First-principles data

Crystal	Symmetry	System	measured	Method	Remark	Result
MnO8PaPu2	No. 2	-	-	r2SCAN meta-GGA	-	magnetic moment 1.00 μB/atom
cubic Nb3Sn	-	-	volume = 18.49 Å³/atom (diffraction)	PBE0	-	volume 18.4 A^3/atom
AgCu2Y2	No. 65	-	-	r2SCAN meta-GGA	-	Y 4d PDOS at EF (states/eV/Y atom) 0.97; Cu 3d PDOS at EF (states/eV/Cu atom) 0.068; Ag 4d PDOS at EF (states/eV/Ag atom) 0.055
FeW/HfO2 interface	-	-	-	r²SCAN with HSE06 band edges	a learned potential made the glass; doubtful	hole injection barrier 3.96 eV
Hf3N	No. 167	He interstitial (He_i)	-	r2SCAN meta-GGA	-	single-atom helium binding energy in the host -2.82 eV; V(host + one He atom) − V(host) 5.3 Å^3; change in the cell's net magnetic moment due to a single helium interstitial 0.00 μB
Sr2Pd3GaSi4	P-4m2	-	-	r2SCAN meta-GGA	-	hyperbolic spectral bandwidth Δ(ħω) 0.00 eV; average interband ε₂ between 800 and 2500 nm 34
AlIn3P4	No. 215	N interstitial (N_i)	-	r²SCAN, against HSE06's band edges	-	donor CTL below the CB minimum 1.70 eV; acceptor ionization energy 1.25 eV; deepest defect transition level, from the nearer of the VBM and CBM 0.75 eV
CuO6PdSi2	No. 53	-	-	r²SCAN+U+rVV10	-	density ρ 4.58 g/cm³; ΔE vs. competing phases 133 meV atom⁻¹
Ca2InO6Sb	No. 12	+1.6% biaxial strain in the (100) plane, other dimensions held	unstrained Ca2InO6Sb (P21/c): band gap = 4.5 eV (powder, diffuse reflectance)	RS-DDH	-	theoretical Eg (direct) 4.474 eV
orthorhombic Ag2O4S	No. 70	conduction-band electrons	-	r²SCAN with spin–orbit coupling	-	absolute Seebeck coefficient S(T = 600 K) at doping level N = 1e+18 cm⁻³ -488 uV/K; absolute Seebeck coefficient S(T = 600 K) at doping level N = 1e+19 cm⁻³ -293 uV/K; absolute Seebeck coefficient S(T = 600 K) at doping level N = 1e+20 cm⁻³ -120 uV/K
ClF5SnTl2	No. 107	-	-	r²SCAN+rVV10	-	m* of holes parallel to the (001) plane 1.0 m_e; mh* along c 16 m_e
AgAu4Mn(101) surface	No. 123	12.5 Å film	-	HSE06 hybrid DFT	not the ground state; doubtful: it includes the strain energy of another functional's geometry	γ_surf 1.13 J/m^2